At the r2SCAN+rVV10 level, cobalt(0001)/boron nitride (0001) (layered boron nitride structure) (remark: this method failed its lab check) shows a work of separation of 0.48 J/m2, an adhesion energy W_ad (capped at twice the metal's surface energy) of 0.48 J/m2 and an equilibrium wetting angle θ_eq of 144 degrees. As measured, Co on BN (cubic) has a work of adhesion of 0.178 J/m² (polycrystal, liquid metal, high pressure high temperature contact, from solidified droplets, wetting angle).
At the r²SCAN level, KLuO7P2 in P2_1/c (calculated at 300 K) shows a κ_L along b in a single 100 nm grain of 0.76 W/(m·K) and a c-axis lattice thermal conductivity of a single 100 nm grain of 0.78 W/(m·K).
According to GGA-PBEsol, ordered In0.625Al0.375N in Cm has an E_f of -0.5 eV atom⁻¹.
According to r2SCAN + spin-orbit coupling, Se4Te3 in C2/m (remark: The undoped crystal's own electrons and holes change the coefficient by 10 μV/K or more up to 10²¹ per cm³ at 300 K, up to 10²¹ at 600 K and up to 10²¹ at 900 K, and the second set's often at heavier doping and lower temperature too. Those values, of which some even have their sign reversed, hang on the overlap, and on giving electrons and holes the same relaxation time. r2SCAN can close a real gap. HSE06 gives these bands no gap) has a Seebeck coefficient α (undoped, direction of maximum σ, T = 300 K) of -1 μV K⁻¹, a Seebeck coefficient α (undoped, direction of maximum σ, T = 600 K) of 1 μV K⁻¹, a Seebeck coefficient α (undoped, direction of maximum σ, T = 900 K) of 4 μV K⁻¹, a thermopower S at 300 K (undoped, direction of second-highest electrical conductivity) of 6 μV K⁻¹, a thermopower S at 600 K (undoped, direction of second-highest electrical conductivity) of 16 μV K⁻¹ and a thermopower S at 900 K (undoped, direction of second-highest electrical conductivity) of 30 μV K⁻¹.
According to MACE-MPA-0+D3(BJ) (machine-learned potential), Ag3Al2O6Sc in C2/m has an E_f of -2.2 eV atom⁻¹.
At the r2SCAN+rVV10 with HSE06 band edges level, a cubic indium arsenide (110)/monoclinic scandium niobate (110) heterostructure shows an E_v(InAs) - E_v(ScNbO4) of 3.45 eV and an E_c(InAs) - E_c(ScNbO4) of -1.40 eV.
At the HSE level, a substitutional barium impurity at the indium site (BaIn) in glassy InGaZnO (atomic ratio In:Ga:Zn:O = 14.3:14.3:14.3:57.1) (arithmetic mean over sites) (remark: this method missed its lab check; a learned potential made the glass; only 1 of 6 sites gave a value) shows a vertical transition level (-1 → 0) relative to the valence band maximum of 0.20 eV and a vertical charge transition level below the CBM, charge -1 to 0 of 2.50 eV.
According to r²SCAN, InLa2Sn5 in Pbam has a volume-normalised absorption cross-section of a small spherical particle in water over 400–700 nm of 14 μm²/μm³ and a volume-normalised absorption cross-section of a small spherical particle in water over 700–1350 nm of 2.6 μm²/μm³.
According to r2SCAN+rVV10, orthorhombic Cu2SnTe3(010) on cubic titanium carbide (100) has a work of separation of 1.03 J/m2, a shortest nearest-neighbour distance across the interface of 1.97 angstrom and a Φ(Cu2SnTe3) − Φ(TiC) of -0.0995 eV.
According to r²SCAN, post-perovskite GeMgO3(001) (a half-occupied layer of MgO termination above O) has a displacement of surface oxygen atoms away from the middle of the slab of 0.62 angstrom and a displacement of surface magnesium atoms away from the middle of the slab of -0.87 angstrom.
According to r²SCAN, Au2Hf3NiZn3 in P-62m has an intensity reflection coefficient at 450 nm of 56 %, an intensity reflection coefficient at 550 nm of 56 %, an intensity reflection coefficient at 633 nm of 56 % and an intensity reflection coefficient at 650 nm of 56 %.
At the r2SCAN+rVV10 level, a-(La2O3)0.477(SiO2)0.344(Al2O3)0.086(ZrO2)0.094 (remark: a learned potential made the glass; this method failed its lab check; its conductivities tend to be low) shows a vibrational thermal conductivity at 100 K in the Allen–Feldman model of 0.380 W/(m·K), a vibrational thermal conductivity at 150 K in the Allen–Feldman model of 0.505 W/(m·K), a vibrational thermal conductivity at 200 K in the Allen–Feldman model of 0.588 W/(m·K), a vibrational thermal conductivity at 250 K in the Allen–Feldman model of 0.644 W/(m·K), a vibrational thermal conductivity at 400 K in the Allen–Feldman model of 0.729 W/(m·K) and a vibrational thermal conductivity at 500 K in the Allen–Feldman model of 0.754 W/(m·K).
According to HSE, AlSi2C2N in R3m (temperature: 300) has a HSE06 κ_ph(300 K) along the crystallographic c axis from the Peierls–Boltzmann equation of 228.28 W/(m·K).
At the HSE06 + spin-orbit coupling level, p-type transport in Au2F6Pt in P2_1/c shows a 900 K Seebeck coefficient when doped to 1e+18 carriers per cubic centimeter of 792 μV K⁻¹, a 900 K Seebeck coefficient when doped to 1e+19 carriers per cubic centimeter of 599 μV K⁻¹, a 900 K Seebeck coefficient when doped to 1e+20 carriers per cubic centimeter of 401 μV K⁻¹ and a 900 K Seebeck coefficient when doped to 1e+21 carriers per cubic centimeter of 202 μV K⁻¹.
At the GFN1-xTB (tight binding) level, Al5As2InP4 in P3m1 shows a wavenumber of the lowest-lying optical phonon at the Brillouin zone centre (negative if imaginary) of 24.16 cm-1.
At the r²SCAN level, Ho2PbPd2 in P4/mbm shows a density of states at the Fermi level of 0.53 per eV per atom.
At the perturbation theory (r2SCAN) level, Ag2MgSiTe4 in I-42m (temperature: 600, bands: hse06, carriers: electrons, doping: 19) shows an ε_∞ (AMSET input) of 8.0.
According to PBE0, the Sc(Al)–Hf(Al) center in wurtzite AlN in P6_3mc has a pairing energy (energy released on pairing) for (Hf(Al)-Sc(Al)) (q = +1) from Hf(Al) (q = +1) + Sc(Al) (q = 0) of 0.01 eV, a pairing energy (energy released on pairing) for (Hf(Al)-Sc(Al)) (q = 0) from Hf(Al) (q = 0) + Sc(Al) (q = 0) of 0.53 eV and a pairing energy (energy released on pairing) for (Hf(Al)-Sc(Al)) (q = -1) from Hf(Al) (q = -1) + Sc(Al) (q = 0) of 0.78 eV.
At the r2SCAN+rVV10 level, PS2Se3Y6 in C2/m shows an E_f of -2.2 eV atom⁻¹.
At the r2SCAN + spin-orbit coupling level, negative charge carriers (e⁻) in As2P6Sr5 in C2/m shows a 300 K Seebeck coefficient when doped to 1e+18 carriers per cubic centimeter of -472 μV K⁻¹, a 300 K Seebeck coefficient when doped to 1e+19 carriers per cubic centimeter of -290 μV K⁻¹, a 300 K Seebeck coefficient when doped to 1e+20 carriers per cubic centimeter of -168 μV K⁻¹ and a 300 K Seebeck coefficient when doped to 1e+21 carriers per cubic centimeter of -52 μV K⁻¹.
According to r2SCAN + spin-orbit coupling, p-type transport in F7K3N2O6Sb2 in C2/m (remark: The holes are so heavy that they may hop rather than move in bands, which the calculation assumes) has a 300 K Seebeck coefficient when doped to 1e+18 carriers per cubic centimeter of 727 μV K⁻¹, a 300 K Seebeck coefficient when doped to 1e+19 carriers per cubic centimeter of 528 μV K⁻¹, a 300 K Seebeck coefficient when doped to 1e+20 carriers per cubic centimeter of 330 μV K⁻¹ and a 300 K Seebeck coefficient when doped to 1e+21 carriers per cubic centimeter of 129 μV K⁻¹.
At the HSE level, Ag2Ga3Ta in P4mm (constrained to the TaAg2Al3 lattice) shows a wavenumber of the lowest-lying optical phonon at the Brillouin zone centre (negative if imaginary) of 13.75 cm-1.
At the r2SCAN+rVV10 level, a-SnO2–In2O3–Ga2O3 (81.7 mol% SnO2, 13 mol% In2O3, 5.3 mol% Ga2O3) (remark: a learned potential made the glass) shows a 300 K min. thermal conductivity (Cahill-Pohl) of 0.97 W/(m·K), a high-temperature amorphous limit of thermal conductivity (Cahill–Pohl) of 1.1 W/(m·K), a longitudinal wave velocity of 5.30 km/s and a shear wave velocity of 2.73 km/s.
At the r²SCAN level, AsBiHfZr in P-6m2 shows a volume of 23 Å^3/atom.
At the r²SCAN level, Al2InPd9 in P4/mmm shows an Im ε_inter at ħω = 0.5 eV of 33, an Im ε_inter at ħω = 0.75 eV of 23, an Im ε_inter at ħω = 1 eV of 23, an Im ε_inter at ħω = 1.25 eV of 26, an Im ε_inter at ħω = 1.5 eV of 25 and an Im ε_inter at ħω = 2 eV of 32.
At the r²SCAN level, Fe3Ni6Zn in P2_1/m shows a volume of 11 Å^3/atom.
At the r²SCAN level, Be3(PO4)2·2H2O in C2/c shows a mean on-site force constant Φ_ii of Be of 266 N/m, a mean on-site force constant Φ_ii of H of 270 N/m, a mean on-site force constant Φ_ii of P of 1073 N/m and a mean on-site force constant Φ_ii of O of 441 N/m.
According to HSE, HfO3Pb in Ima2 has a calculated widest DOS gap near the Fermi level E_F of 3.087 eV and a calculated energy gap between occupied and unoccupied states of 3.087 eV. In the lab, HfO3Pb (perovskite, Pbam) shows a band gap of 3.4 eV (optical measurement).
According to HSEsol, AgAlMg2Te4 in I-42m has an electronic part of the relative permittivity (ε_el) of 6.00, a lowest Γ-point optical vibrational wavenumber of 41 cm-1 and a maximum phonon frequency ω_max at Γ (with NAC) of 332 cm-1.
At the HSE level, SrCaMnF6 in P312 shows a magnitude of the largest Mn magnetic moment within atomic spheres of 4.30 μ_B.
According to r²SCAN, C4TiV5 in C2/m has an elastic tensor component C46 of -42.7 GPa.
According to r2SCAN+rVV10 with HSE06 band edges, an Al(Ti) center in Ba4Sb4Ti in P4_2/nmc (growth conditions most conducive to defect formation) (remark: further charges may be stable) has a defect formation enthalpy with the Fermi energy at midgap of 0.04 eV.